cubic Pd6SnPb (Fm-3m) by PBEsol => direction-averaged CLTE at 300 K 12.56 ppm/K, overall Grueneisen parameter (T = 300 K) 2.545, heat capacity at constant pressure (300 K) 199.92 J/(mol K), standard entropy at 298.15 K 315.68 J/(mol K)
rock-salt scandium monosulfide (ScS) (Fm-3m) by PET-OMAD-S (machine-learned potential) => direction-averaged CLTE at 300 K 10.50 ppm/K, overall Grueneisen parameter (T = 300 K) 1.529, heat capacity at constant pressure (300 K) 45.00 J/(mol K), standard entropy at 298.15 K 49.54 J/(mol K)
Ti3GaC (Pm-3m) by r2SCAN => direction-averaged CLTE at 300 K 6.923 ppm/K, overall Grueneisen parameter (T = 300 K) 1.390, heat capacity at constant pressure (300 K) 106.10 J/(mol K), standard entropy at 298.15 K 123.10 J/(mol K)
rock-salt scandium phosphide (ScP) by LDA => direction-averaged CLTE at 300 K 9.111 ppm/K, overall Grueneisen parameter (T = 300 K) 1.463, heat capacity at constant pressure (300 K) 44.40 J/(mol K), standard entropy at 298.15 K 44.54 J/(mol K)
rhombohedral LuInB2O6 (R-3) by r2SCAN => direction-averaged CLTE at 300 K 3.806 ppm/K, overall Grueneisen parameter (T = 300 K) 0.750, heat capacity at constant pressure (300 K) 161.1 J/(mol K), standard entropy at 298.15 K 162.9 J/(mol K)
SrBrCl (F-43m) by r2SCAN => direction-averaged CLTE at 300 K 24.79 ppm/K, overall Grueneisen parameter (T = 300 K) 1.958, heat capacity at constant pressure (300 K) 76.05 J/(mol K), standard entropy at 298.15 K 129.06 J/(mol K)
FeSi (Pm-3m), at 9 GPa by PBEsol => direction-averaged CLTE at 300 K 7.567 ppm/K, overall Grueneisen parameter (T = 300 K) 1.975, heat capacity at constant pressure (300 K) 41.76 J/(mol K), standard entropy at 298.15 K 36.14 J/(mol K); vs lab value: FeSi (P213) at ambient pressure: linear thermal expansion coefficient = 15.7 10⁻⁶/K (polycrystal, 273 K, dilatometry), heat capacity = 11.6 cal/(mol K) (293 K), standard entropy = 11 cal/(mol K) (298 K)
cubic BeTi (Pm-3m) by PET-OMAD-S (machine-learned potential) => direction-averaged CLTE at 300 K 6.907 ppm/K, overall Grueneisen parameter (T = 300 K) 1.005, heat capacity at constant pressure (300 K) 39.18 J/(mol K), standard entropy at 298.15 K 36.58 J/(mol K)
galena (lead sulphide) (PbS) (Fm-3m) by LDA => direction-averaged CLTE at 300 K 18.73 ppm/K, overall Grueneisen parameter (T = 300 K) 2.147, heat capacity at constant pressure (300 K) 49.96 J/(mol K), standard entropy at 298.15 K 87.64 J/(mol K); vs lab value: linear thermal expansion coefficient = 20 10⁻⁶/K (298 K), Grüneisen parameter = 2 (NaCl type), heat capacity = 49.5 J/(mol K) (298.15 K, evaluated compilation), standard entropy = 91.2 J/(mol K) (298.15 K, evaluated compilation)
cubic ordered Al0.75Ga0.25N (P-43m) by r2SCAN => direction-averaged CLTE at 300 K 3.054 ppm/K, overall Grueneisen parameter (T = 300 K) 0.791, heat capacity at constant pressure (300 K) 31.08 J/(mol K), standard entropy at 298.15 K 22.48 J/(mol K)
rock-salt BaTe (Fm-3m) by PET-OMAD-S (machine-learned potential) => direction-averaged CLTE at 300 K 17.59 ppm/K, overall Grueneisen parameter (T = 300 K) 1.634, heat capacity at constant pressure (300 K) 50.54 J/(mol K), standard entropy at 298.15 K 101.86 J/(mol K); vs lab value: standard entropy = 99.6 J/(mol K) (298 K)
fcc calcium (Ca) (Fm-3m) by PET-OMAD-S (machine-learned potential) => direction-averaged CLTE at 300 K 20.96 ppm/K, overall Grueneisen parameter (T = 300 K) 1.117, heat capacity at constant pressure (300 K) 24.82 J/(mol K), standard entropy at 298.15 K 41.76 J/(mol K); vs lab value: linear thermal expansion coefficient = 22 10⁻⁶/K (below 300 C), Grüneisen parameter = 1.16, heat capacity = 6.26 cal/(mol K) (α, 298.15 K), standard entropy = 41.42 J/(mol K) (α, 298.15 K)